DFT results

## sodium metasilicate (Na2SiO3) in #36
HSE06 results
calculated E_gap: 5.67 eV

## Cl2Mn4O7SiTe in #11
r2SCAN+U+rVV10 results
V/N: 14.6 Å³/atom
expt.: volume = 14.83 Å³/atom (293 K, diffraction)

## Mo3Si3Ti2 in #72
r²SCAN results
average volume of titanium atoms by Bader partitioning: 10.0 Å3
average volume of molybdenum atoms by Bader partitioning: 15.6 Å3
average volume of silicon atoms by Bader partitioning: 16.4 Å3

## Cl10MgO6P4 in #2
r2SCAN+rVV10 results
single-crystal elastic constant C11: 33.8 GPa
single-crystal elastic constant C12: 5.1 GPa
single-crystal elastic constant C13: 4.9 GPa
single-crystal elastic constant C22: 12.3 GPa
single-crystal elastic constant C23: 8.4 GPa
single-crystal elastic constant C33: 17.8 GPa

## Al3AuRu2 in #123
r²SCAN results
B0: 192 GPa

## tetragonal PdS (110)/cubic Mg2Sn (110) interface
r2SCAN+rVV10 with HSE06 band edges results
barrier height for holes going from the film to the substrate: -0.95 eV
barrier height for electrons going from the substrate to the film: -0.11 eV

## Hg4MgS8Zn3 in #81
r2SCAN+rVV10 results
density ρ: 5.87 g/cm3
energy above the convex hull of competing phases: 35 meV/atom
crystal binding energy relative to isolated atoms: 2.82 eV/atom

## CdSe2Zn in #160
r2SCAN+rVV10 results
energy above the ground-state hull: 27 meV/atom
crystal binding energy relative to isolated atoms: 2.85 eV/atom
density ρ: 5.51 g/cm3

## Nb3O6Y in #189
r²SCAN results
B0: 173 GPa

## Al6BAs7 in R3m
PET-OMat-S (machine-learned potential) results
V/N: 22.2 Å³/atom

## AlAs4In3 in #215
HSE06 results
ε_inf: 10.4
refractive index: 3.22
linear birefringence: 0.000
reflectance in the transparent region below the gap: 0.277
optical polarizability: 38.5 Å³ per formula unit

## Gd2GeO5 in #14
r²SCAN results
average net Bader charge per Gd atom: 2.20 e
average net Bader charge per Ge atom: 2.43 e
average net Bader charge per O atom: -1.36 e